DFT results

DFT (r2SCAN) run on MgZn5O6 (space group #21), +0.8% equibiaxial strain in (010) finished: a-axis lattice constant = 4.593 Å, unit cell dimension b = 13.50 Å, c lattice constant = 4.605 Å, theoretical density = 5.203 g/cc, mean distance to the closest neighbouring atom = 1.972 Å, minimum first-shell coordination distance d_min of O = 1.962 Å
DFT (r2SCAN) run on Ti2MoAlN2 (space group Imm2) finished: a-axis lattice constant = 4.097 Å, unit cell dimension b = 4.211 Å, c lattice constant = 8.354 Å, theoretical density = 5.684 g/cc, mean distance to the closest neighbouring atom = 2.009 Å, minimum first-shell coordination distance d_min of Ti = 2.041 Å
DFT (r2SCAN) run on D022 TiAl3, iron atom occupying a titanium lattice site, 1 of 9 replaced finished: a-axis lattice constant = 3.821 Å, c lattice constant = 8.485 Å, average distance from the dopant site to its 12 nearest neighbors = 2.786 Å, volume change per atom = -1.075 %
r2SCAN+D3(BJ) run on Ti3Sn2S5Se5 (space group #156), at 4 gigapascals finished: a-axis lattice constant = 3.538 Å, c lattice constant = 28.11 Å, theoretical density = 5.103 g/cc, mean distance to the closest neighbouring atom = 2.511 Å, minimum first-shell coordination distance d_min of Sn = 2.528 Å, longest Sn bond length in the first coordination shell = 2.625 Å
DFT (r2SCAN) run on Hf4Zr3C2N5 (space group I4mm), P substituting for N (site 5 of 5), 10% P finished: a-axis lattice constant = 3.287 Å, c lattice constant = 32.41 Å, average distance from the dopant site to its 6 nearest neighbors = 2.378 Å, volume change per atom = 3.849 %
DFT (r2SCAN) run on Pd2NiSi4 (space group #12), +0.8% uniaxial strain parallel to [100] finished: a-axis lattice constant = 6.481 Å, unit cell dimension b = 3.695 Å, c lattice constant = 8.922 Å, theoretical density = 6.144 g/cc, mean distance to the closest neighbouring atom = 2.393 Å, minimum first-shell coordination distance d_min of Si = 2.330 Å
DFT-PBEsol run on FePb (space group #191), parallel spin configuration finished: a-axis lattice constant = 5.379 Å, c lattice constant = 4.583 Å, theoretical density = 11.41 g/cc, mean distance to the closest neighbouring atom = 2.716 Å
DFT-PBEsol run on La2Ni3ZnSb4 (space group P-4m2) finished: a-axis lattice constant = 4.510 Å, c lattice constant = 10.01 Å, theoretical density = 8.207 g/cc, mean distance to the closest neighbouring atom = 2.696 Å, minimum first-shell coordination distance d_min of Sb = 2.479 Å, longest Sb bond length in the first coordination shell = 2.630 Å
r2SCAN+D4 run on filled skutterudite LaRu4Sb12 finished: a-axis lattice constant = 9.304 Å; vs observed: a = 9.27 Å (X-ray diffraction)
DFT-PBEsol run on NpNi2Si2 (space group #139) finished: a-axis lattice constant = 3.868 Å, theoretical density = 9.479 g/cc, mean distance to the closest neighbouring atom = 2.424 Å, minimum first-shell coordination distance d_min of Si = 2.284 Å, longest Si bond length in the first coordination shell = 2.377 Å; vs observed: a = 3.935, c = 9.466 Å (ThCr2Si2 type)
DFT-PBEsol run on orpiment (As2S3) finished: a-axis lattice constant = 4.052 Å, unit cell dimension b = 9.502 Å, c lattice constant = 12.159 Å, β = 108.98 deg; vs observed: a = 4.263, b = 9.606, c = 12.184 Å (monoclinic alpha (orpiment), 300 K, P21/c setting, synchrotron powder XRD, on the paper's own axes)
r2SCAN+D3(BJ) run on C2H2O4 (space group P21/c), at 4 GPa finished: a-axis lattice constant = 5.199 Å, unit cell dimension b = 5.489 Å, c lattice constant = 5.072 Å, theoretical density = 2.337 g/cc, mean distance to the closest neighbouring atom = 1.121 Å, longest O bond length in the first coordination shell = 1.223 Å; vs observed: C2H2O4 (P21/c): a = 5.327, b = 6.013, c = 5.446 Å (single crystal, 298 K, single-crystal X-ray diffraction, on the paper's own axes)
DFT (r2SCAN) run on InVO4 (space group #63) finished: a-axis lattice constant = 5.756 Å, unit cell dimension b = 8.519 Å, c lattice constant = 6.661 Å, theoretical density = 4.672 g/cc, mean distance to the closest neighbouring atom = 1.781 Å, average distance d_avg from V to the 4 nearest atoms = 1.721 Å; vs observed: a = 5.765, b = 8.542, c = 6.592 Å (diffraction, on the paper's own axes); InVO4 (phase not stated): density = 4.61 g/cm³ (crystalline phase)
DFT (r2SCAN) run on MgZnSi2P4 (space group #82) finished: a-axis lattice constant = 5.528 Å, c lattice constant = 10.42 Å
DFT (r2SCAN) run on Co2Ga2Ge (space group #164), -1% equibiaxial strain in (0001) finished: a-axis lattice constant = 3.912 Å, c lattice constant = 4.941 Å, theoretical density = 8.365 g/cc, mean distance to the closest neighbouring atom = 2.394 Å, minimum first-shell coordination distance d_min of Ge = 2.360 Å, longest Ge bond length in the first coordination shell = 2.360 Å
DFT (r2SCAN) run on YVOSe2 (space group #12) finished: a-axis lattice constant = 11.60 Å, unit cell dimension b = 3.681 Å, c lattice constant = 8.472 Å